trigonal Mg2ZnO3 (space group P-3m1) (+1.6% [0001] uniaxial strain) was studied in HSE06@PBE, where its calculated direct band gap equals 4.972 eV.

Within PBE, trigonal Si2CGe (space group P3m1) is found to have a cell parameter a of 3.480 Å and a c-axis lattice parameter of 11.81 Å.

Within r2SCAN, hexagonal Li2Os2B (space group P6_3/mmc) is found to have a bulk modulus K of 96 GPa.

Mg3PdZn3Al2 (space group P-62m) was studied in r2SCAN, where its V/N equals 17 Å³/atom.

Within r2SCAN, CaZn2P2 (space group P-3m1) is found to have a V/N of 19 Å³/atom. Experiment gives it a volume of 19.31 Å³/atom (diffraction).

Within r²SCAN+rVV10, orthorhombic K2PtAs2 (space group Cmmm) is found to have a calculated density of 5.20 g/cc, a ΔE vs. competing phases of 80 meV atom⁻¹, a cohesive energy of the solid of 3.34 eV atom⁻¹ and a Fermi-level density of states of 0.63 per eV per atom.

Within PBE, NaSrSb (space group P-62m) is found to have a net magnetic moment μ of 0.0 μB/atom.

SiC: 4H-SiC with 3 C removed, structure 090b35 was studied in PBEsol, where its total energy change from the initial state equals -0.29 eV.